Computed values

Q: What does r²SCAN+rVV10 give for the ML GeS/PdTe2 interface?
A: The rigid work of separation is 0.354 J m⁻², the interlayer spacing at the contact is 3.15 angstrom, the WF of the contact is 4.79 eV and the change in vacuum level upon adsorption of the 2D material is -0.160 eV.

Q: What does r²SCAN+rVV10 with HSE06 band edges give for an O_Sb center in tetragonal BiAl2Sb in I-42d, tetragonal?
A: The spectral width of the emission at T = 300 K (e⁻ capture, initial q = +1) is 0.30 eV.

Task: estimate the r²SCAN result for tetragonal InSe in I4/mmm, tetragonal.
Answer: spectral position of the reflectivity minimum 470 nm and reflectance R(λ_dip) 46 %

Task: estimate the r²SCAN+rVV10 result for Sb17Ge13Te59Se11 glass (remark: a learned potential made the glass).
Answer: density ρ 5.544 g/cm3, E 20.658 GPa, ⟨CN⟩ 2.600, average bond length 2.749 angstrom and formation energy per atom 0.004 eV atom⁻¹

Q: What does revPBE+D3 give for red bronze KMo3O9 in C2/m?
A: The μ_spin(Mo) is 0.00 Bohr magnetons.

Task: estimate the r²SCAN+rVV10 shifted to the HSE06 gap result for K3La2CeSe6 in C2/m.
Answer: threshold energy for direct absorption of 1 per micrometer 3.21 eV, computed onset energy in excess of the band gap E_g 0.24 eV, threshold energy for direct absorption of 10 per micrometer 5.11 eV, direct-transition absorption coefficient α(589 nm) 0.00 per μm and photovoltaic efficiency limit of a 0.5 μm film from direct optical transitions 1.1 %

Q: What does r²SCAN+rVV10 give for orthorhombic RaBrCl in Pnma, orthorhombic?
A: The density of states effective mass for electrons is 0.60 m_e, the effective conduction band density of states (300 K) is 1.2e+19 per cm³, the energy of the next conduction band above the lowest one is 0.08 eV, the effective mass of holes is 1.9 m_e, the hole DOS effective mass is 2.0 m_e and the effective valence band density of states (300 K) is 7.3e+19 per cm³.

Task: estimate the r²SCAN result for orthorhombic AuCu3La3 in Imm2, orthorhombic.
Answer: ρλ figure of merit along the worst transport axis 23.1 ×10⁻¹⁶ Ω m² and spin polarization P of the electric current -21 %

Q: What does r²SCAN+U and HSE06 give for CaGe2VO7 in C2 (remark: signs depend on the cell's orientation)?
A: The piezoelectric stress coefficient e34 is -1.36 C/m² and the piezoelectric stress coefficient e36 is 0.29 C/m².

Q: What does r²SCAN give for BaCuPdF6 in C2?
A: The ΔH_f is -2.4 eV atom⁻¹.

Q: What does r²SCAN with HSE06 band edges give for interstitial Hf in Y4Hf3O12 in P-1 (remark: further charges may be stable)?
A: The photoluminescence linewidth at 300 K for recombination of a valence-band hole with the defect in charge state +2 is 0.58 eV.

Q: What does r²SCAN give for cubic Pb24K5 in I-43m, cubic?
A: The volume is 33 Å^3/atom.

Q: What does r²SCAN give for half-Heusler PdYbSb?
A: The PDOS(E_F) of ytterbium 5d orbitals per eV per atom of Yb is 0.38, the PDOS(E_F) of ytterbium 4f orbitals per eV per atom of Yb is 5.23, the PDOS(E_F) of palladium 4d orbitals per eV per atom of Pd is 0.27, the PDOS(E_F) of antimony 5s orbitals per eV per atom of Sb is 0.013 and the PDOS(E_F) of antimony 5p orbitals per eV per atom of Sb is 0.47.

Experimentally, CrB4 (Pnnm) has a bulk modulus of 232 GPa. Experimentally, CrB4 (orthorhombic, Pnnm) has a density of 4.25 g/cm³.
Q: What does r²SCAN give for orthorhombic CrB4 in Immm, orthorhombic?
A: The rigidity modulus is 274 GPa, the E is 623 GPa, the Poisson coefficient is 0.14, the density ρ is 4.30 g/cm3, the bulk modulus B is 280 GPa and the A^U is 0.33.

Q: What does r²SCAN+rVV10 give for monoclinic SbAsTe3 in C2/m, monoclinic?
A: The rigidity modulus is 19 GPa and the E is 46 GPa.

Task: estimate the r²SCAN result for cubic Pd3MgH in Pm-3m, cubic.
Answer: PDOS(E_F) of palladium 4d orbitals per eV per atom of Pd 0.65 and PDOS(E_F) of hydrogen 1s orbitals per eV per atom of H 0.10

Task: estimate the r²SCAN result for Cu2HfSeS2 in C2/m.
Answer: computed smallest valence-to-conduction band separation at the same k-point 0.77 eV and computed fundamental gap including spin–orbit effects 0.77 eV

Q: What does PET-MAD-S 1.6 (machine-learned potential) give for Ta3Nb4N7 in Amm2?
A: The Hill shear modulus is 212.4 GPa, the Young's modulus (Voigt–Reuss–Hill average) is 505.1 GPa and the ν (Hill average) is 0.189.

Task: estimate the r²SCAN result for Ti3Rh2Zn3 in P-62m.
Answer: principal component of the electric field gradient at the zinc site -4.78 ×10²¹ V/m², η of the EFG at Zn 0.73, magnitude of C_Q(Zn) 14.1 MHz and frequency of the uppermost Zn NQR line 3.90 MHz

Q: What does r²SCAN+SOC give for p-type carriers in cubic Zn4P6ON12 in I-43m, cubic?
A: The Seebeck coefficient S at T = 900 K and doping concentration 1e+18 cm⁻³ is 833 μV/K, the Seebeck coefficient S at T = 900 K and doping concentration 1e+19 cm⁻³ is 635 μV/K, the Seebeck coefficient S at T = 900 K and doping concentration 1e+20 cm⁻³ is 437 μV/K and the Seebeck coefficient S at T = 900 K and doping concentration 1e+21 cm⁻³ is 238 μV/K.

Task: estimate the the study of a defect (r²SCAN, along one configuration coordinate) result for an Al_Si center in monoclinic SiO2 in Cm, monoclinic.
Answer: defect luminescence FWHM at 300 K 0.90 eV and total Huang-Rhys (HR) factor of the defect centre 16.7

Q: What does r²SCAN+SOC give for RaMg2Sb2 in P-3m1?
A: The spin-orbit split-off energy is 0.68 eV, the magnitude of the valence-band spin splitting is 0.00 meV, the spin-splitting parameter α of the valence band is 0.00 eV Å, the conduction-electron spin splitting is 0.00 meV and the linear spin-splitting coefficient of the conduction band is 0.00 eV Å.

Task: estimate the r²SCAN result for a (110) slab of pyrochlore Ru2Tl2O7.
Answer: surface formation energy 1.0 J m⁻²

Task: estimate the r²SCAN+rVV10 result for Hg3AsS4Cl in P63mc (at 300 K).
Answer: lattice thermal conductivity (k_L) 0.59 W m⁻¹ K⁻¹, lattice contribution to thermal conductivity in the isotopically pure limit 0.59 W m⁻¹ K⁻¹, lattice thermal conductivity at a crystallite size of 100 nm 0.49 W m⁻¹ K⁻¹, thermal diffusivity of the lattice 0.37 mm²/s, volumetric heat capacity at constant volume 1.60 MJ/(m³ K) and specific-heat-weighted anharmonic phonon linewidth in percent of frequency 6.9

Q: What does GGA-PBEsol give for hexagonal Nb4TaZrN6 in P-6m2, hexagonal?
A: The C33 is 656.0 GPa, the C44 is 190.5 GPa, the ν (Hill average) is 0.247, the v_L (polycrystal) is 7.948 km s⁻¹, the polycrystalline transverse sound velocity is 4.608 km s⁻¹ and the Debye temperature from elastic constants is 692.5 K.

Task: estimate the HSE result for the (31-1) surface of BaAl4O7 in C2/c (ending in O (out of AlO) over half a plane of O, Al (out of AlO) and O, from the bulk band edges).
Answer: E_vac − E_VBM 7.9 eV

Task: estimate the GGA-PBEsol result for orthorhombic V3CAs in Cmcm, orthorhombic.
Answer: rigidity modulus 86 GPa and E 226 GPa

Q: What does HSE06+SOC give for p-type carriers in tetragonal Zn2SiS4 in I-42m, tetragonal?
A: The maximum PF/τ at 300 K is 20 ×10¹⁰ W/(m K² s), the maximum PF/τ at 600 K is 42 ×10¹⁰ W/(m K² s) and the maximum PF/τ at 900 K is 51 ×10¹⁰ W/(m K² s).

Q: What does r²SCAN give for rhombohedral Cu2Li3Ge2 in R-3m, rhombohedral?
A: The ρλ figure of merit along the worst transport axis is 15.3 ×10⁻¹⁶ Ω m².

Task: estimate the revTPSS result for monoclinic TaSi2 in C2/m, monoclinic (cell parameters taken from TaAs2).
Answer: density of states within about 0.2 eV of the Fermi energy 0.506 states/eV per atom

Q: What does r²SCAN give for hexagonal AuHf6As2 in P-62m, hexagonal?
A: The ε_2 at 0.5 eV excluding the intraband (Drude) term is 57, the ε_2 at 0.75 eV excluding the intraband (Drude) term is 24, the ε_2 at 1 eV excluding the intraband (Drude) term is 25, the ε_2 at 1.25 eV excluding the intraband (Drude) term is 27, the ε_2 at 1.5 eV excluding the intraband (Drude) term is 29 and the ε_2 at 2 eV excluding the intraband (Drude) term is 23.

Task: estimate the r²SCAN result for InGaAs2(001) contacted by C49-TiSi2.
Answer: energy per unit interface area 0.44 J m⁻²